Formula, Symmetry, Theory, Vibrational contribution to the entropy at 50 K [J/(mol K)], Vibrational contribution to the entropy at 100 K [J/(mol K)], Vibrational contribution to the entropy at 200 K [J/(mol K)], Vibrational contribution to the entropy at 298 K [J/(mol K)], Vibrational contribution to the entropy at 600 K [J/(mol K)], Vibrational contribution to the entropy at 1000 K [J/(mol K)], lab value
BiRuSe (bismuth ruthenium selenide), "P21/c, No. 14", r2SCAN meta-GGA, 9.6, 33.6, 73.8, 101.1, 151.8, 189.6, -
3R-Lu2CCl2, -, r²SCAN+rVV10, 12.5, 45.5, 103.5, 146.0, 227.5, 290.0, -
intermetallic CoSn2, "I4/mcm, No. 140", r2SCAN meta-GGA, 12.6, 42.0, 86.1, 114.3, 165.6, 203.7, -
Gd3AlO (gadolinium aluminum oxide), "Pm-3m, No. 221", r2SCAN meta-GGA, 24.5, 67.5, 133.0, 177.5, 261.0, 324.0, -
Ba2AuN2, C2/c, r2SCAN meta-GGA, 43.5, 90.0, 153.5, 196.0, 276.0, 337.5, -
NiSi2P3, "Imm2, No. 44", r2SCAN meta-GGA, 6.6, 28.8, 79.8, 124.2, 217.8, 291.6, -
α-Nb2C, "Pnma, No. 62", r2SCAN meta-GGA, 2.1, 13.5, 39.3, 60.6, 106.2, 142.8, Nb2C (Co2N type): standard entropy = 15.3 cal/(mol K) (298 K)
Tl2CdSnTe4 (thallium cadmium tin telluride), "I-42m, No. 121", r²SCAN+rVV10, 116.8, 224.0, 352.0, 429.6, 568.0, 669.6, -
CrTiMoO6 (chromium titanium molybdenum oxide), "P42nm, No. 102", r²SCAN+U, 5.4, 26.1, 85.5, 144.0, 275.4, 384.3, -
(NH4)2S2O8, "P21/c, No. 14", r²SCAN+rVV10, 28, 86, 196, 284, 488, 676, -
KAl2(PO4)2F·4H2O, "Pba2, No. 32", r²SCAN+rVV10, 18, 70, 200, 320, 611, 876, -
Mg8Mn3O11 (magnesium manganese oxide), "R-3m, No. 166", r²SCAN+U, 7, 48, 202, 352, 684, 953, -
TlAgS, Pnma, r2SCAN meta-GGA, 43.5, 80.4, 126.0, 154.5, 206.1, 243.9, "standard entropy = 136.7 J/(mol K) (298 K, EMF)"
Sr3P4O13, P-1, r2SCAN meta-GGA, 32, 110, 256, 374, 642, 874, -
CsI3 (cesium iodide), "Pnma, No. 62", r²SCAN+rVV10, 69.2, 127.6, 193.6, 232.8, 302.0, 353.2, standard entropy = 238 J/(mol K) (orthorhombic)
K4CuAgAs2 (potassium copper silver arsenide), "C2/m, No. 12", r²SCAN+rVV10, 55.2, 144.8, 265.6, 342.4, 479.2, 580.8, -
PtSnSe4 (platinum tin selenide), "C2/m, No. 12", r²SCAN+rVV10, 23.4, 73.2, 156.0, 211.2, 312.6, 388.8, -
AuBe5-type ZrNi5, -, r2SCAN meta-GGA, 12.0, 52.8, 127.8, 180.6, 280.8, 356.4, -
Eu2H3Br, "P-3m1, No. 164", r2SCAN meta-GGA, 26.4, 65.4, 115.8, 151.2, 230.4, 299.4, -
Sr2MnSn2O8, C2/m, r²SCAN+U, 17, 62, 164, 254, 450, 608, -
CaNb2O3(PO4)2, "C2/c, No. 15", r2SCAN meta-GGA, 16, 64, 174, 270, 491, 678, -
BaMnGaF7 (barium manganese gallium fluoride), "C2/c, No. 15", r²SCAN+U, 26, 80, 184, 264, 425, 549, -
Rb3SbS3, P213, r²SCAN+rVV10, 62.3, 137.2, 238.7, 303.8, 422.8, 511.0, -
ordered SrTe0.25Se0.75, "P2/c, No. 13", r²SCAN+rVV10, 11.4, 33.6, 64.2, 83.2, 117.6, 143.0, -